Compound & Symmetry & System & Method & Remark & Result & experiment \\
\hline
NiO & Fm-3m & - & AM05 & without LO-TO splitting & top zone-centre optical mode 348 cm⁻¹ & highest zone-centre phonon = 399 cm⁻¹ (at room temperature, by infrared reflectivity, on a single crystal) \\
copper ditelluride & Pnnm & - & PET-MAD-S 1.6 (machine-learned potential) & - & volume per atom 25.0 A^3/atom & - \\
CoNiInSb & P2_1 & (100) facet, 19.4 Å film & WC & - & WF 4.25 eV & - \\
Rb2Li2SiO4 & P-1 & O_i & HSE & further charges may be stable & donor level (+1/0) above E_v 0.46 eV; donor level (+1/0) below E_c 5.26 eV; transition level (0/-2) above E_v 3.65 eV; transition level (0/-2) below E_c 2.08 eV & - \\